Simulation summary

| formula | space group | case | theory | remark | result | measured |
|---|---|---|---|---|---|---|
| Rh(NH3)3Cl3 | P21/m | - | r²SCAN+rVV10 | - | average volume per atom 10.6 A^3/atom | volume 11.19 Å³/atom (300 K, diffraction) |
| Sr3AlP3 | No. 64 | P vacancy (V(P)), Wyckoff site 16g, x = 0.16, y = 0.2, z = 0.62, growth conditions minimizing the defect's E_form | r²SCAN+rVV10 with HSE06 band edges | further charges may be stable | charge-state +3 formation energy (E_F at the VB maximum) -1.06 eV; charge-state +2 formation energy (E_F at the VB maximum) -0.89 eV; charge-state +1 formation energy (E_F at the VB maximum) -0.16 eV | - |
| Ba4Ta2WO12 | No. 160 | n-type carriers | r²SCAN with spin–orbit coupling | - | S (300 K, doping 1e+18 cm⁻³) -567 uV/K; S (300 K, doping 1e+19 cm⁻³) -369 uV/K; S (300 K, doping 1e+20 cm⁻³) -176 uV/K; S (300 K, doping 1e+21 cm⁻³) -53 uV/K | - |
| Ba3Al4O9 | No. 2 | - | r²SCAN shifted to the HSE06 gap | - | direct absorption onset at α = 1 μm⁻¹ 5.99 eV; calculated onset energy in excess of the band gap E_g 0.57 eV; direct absorption onset at α = 10 μm⁻¹ 6.81 eV; α_dir(589 nm) 0.00 per μm; theoretical maximum power conversion efficiency of a 0.5 μm thick solar cell from direct absorption 0.0 % | - |
| NaPaCl5 | No. 15 | - | r²SCAN+rVV10 | - | Na-site V_zz -0.54 ×10²¹ V/m²; EFG asymmetry parameter η at the Na site 0.44; absolute value of the nuclear quadrupole coupling constant of sodium 1.36 MHz; highest nuclear quadrupole resonance frequency of sodium 0.701 MHz | - |
| K2MgPuCl6 | No. 14 | - | r²SCAN+U | - | convex hull distance ΔE_hull 29 meV atom⁻¹; ρ_calc 3.34 g/cm^3 | - |
| CsKSb2O4 | No. 5 | - | r²SCAN | - | average electron effective mass 0.96 m_0 | - |
| GaMo4S8 | F-43m | - | revTPSS | - | average volume per atom 17.8 A^3/atom | volume 17.77 Å³/atom (diffraction) |
| (100)-oriented Ta4W surface | No. 87 | film 7.3 angstroms in thickness | LDA | - | electron work function 3.90 eV | - |
| TiNb5Mn6 | Immm | - | r²SCAN | - | number of electrons in occupied 3d states per Ti atom 2.9; centre of gravity of the occupied Ti 3d states with respect to the Fermi energy -1.85 eV; number of electrons in occupied 4d states per Nb atom 4.3; centre of gravity of the occupied Nb 4d states with respect to the Fermi energy -2.57 eV; number of electrons in occupied 3d states per Mn atom 5.9; centre of gravity of the occupied Mn 3d states with respect to the Fermi energy -1.62 eV | - |
| ScAlN2 | No. 26 | - | GGA-PBEsol | - | average volume per atom 11.7 A^3/atom | - |
| Ba3AlS4Br | No. 62 | 600 K | r²SCAN+rVV10 | - | κ_L ∥ a (within one 100 nm grain) 0.46 W m⁻¹ K⁻¹; phonon thermal conductivity in the b direction inside one 100 nm grain 0.55 W m⁻¹ K⁻¹; intragranular κ_lat along the c axis (grain size 100 nm) 0.47 W m⁻¹ K⁻¹ | - |
| Fm-3m Pt(111) on P-6m2 TaN(11-20), fit 3 | - | - | r²SCAN+rVV10 | - | separation work 4.36 J m⁻²; closest atomic contact across the interface 2.06 Å; work function difference (film minus the substrate) 1.15 eV | - |
| Co2TeSe3 | No. 12 | - | r²SCAN+rVV10 | - | 3d-projected local density of states at the Fermi level per eV per cobalt atom 0.61; 5s-projected local density of states at the Fermi level per eV per tellurium atom 0.016; 5p-projected local density of states at the Fermi level per eV per tellurium atom 0.39; 4p-projected local density of states at the Fermi level per eV per selenium atom 0.39 | - |
| film of TaN(10-10) [P-62m] on Ta3N5(001) | - | - | r²SCAN+rVV10 | - | closest atomic contact across the interface 2.00 Å | - |
| CrNi3Sb4 | No. 164 | - | r²SCAN+DMFT at 600 K with a fixed double counting | - | magnetic-ion share of the DMFT DOS at the gap edge where that share is smaller (0 if gapless or if a wide band sets the gap) 0.00 % | - |
| MoAs2 (molybdenum diarsenide) | No. 227 | - | PET-MAD-S 1.6 (machine-learned potential) | - | average volume per atom 52.7 A^3/atom | MoAs2 (C2): volume 16.77 Å³/atom (diffraction) |
| La3Cu2Au | No. 164 | - | r²SCAN | - | average volume per atom 25.3 A^3/atom | - |
| CaCuHg2F8 | No. 2 | - | r²SCAN | - | magnetic polarization J 0.071 T | - |
| InSn2Bi | No. 59 | - | r²SCAN+rVV10 | - | 5s-projected local density of states at the Fermi level per eV per indium atom 0.13; 5p-projected local density of states at the Fermi level per eV per indium atom 0.24; 5s-projected local density of states at the Fermi level per eV per tin atom 0.068; 5p-projected local density of states at the Fermi level per eV per tin atom 0.36; 6s-projected local density of states at the Fermi level per eV per bismuth atom 0.039; 6p-projected local density of states at the Fermi level per eV per bismuth atom 0.46 | - |
| Sc4GaBiO | Cmcm | - | r²SCAN | - | net spin magnetic moment including spin–orbit interaction 1.65 μB per formula unit | - |
| CsLi2BaCl5 | No. 123 | - | r²SCAN+rVV10 | - | density-of-states mass of conduction electrons 1.2 m_0; effective conduction band density of states (300 K) 3.3e+19 cm⁻³; ΔE to next CB 0.80 eV; valence-band hole effective mass 2.6 m_0; hole density-of-states effective mass 10 m_0; valence band effective density of states N_v at 300 K 8.5e+20 cm⁻³ | - |
| Sr2Au3GaGe4 | P-4m2 | - | r²SCAN | - | 4d-projected local density of states at the Fermi level per eV per strontium atom 0.18; 5d-projected local density of states at the Fermi level per eV per gold atom 0.089; 4s-projected local density of states at the Fermi level per eV per gallium atom 0.072; 4p-projected local density of states at the Fermi level per eV per gallium atom 0.12; 4s-projected local density of states at the Fermi level per eV per germanium atom 0.037; 4p-projected local density of states at the Fermi level per eV per germanium atom 0.31 | - |
| NaHgSbS4 | No. 82 | - | PET-MAD-S 1.6+D3(BJ) (machine-learned potential) | - | E_form -0.48 eV per atom | - |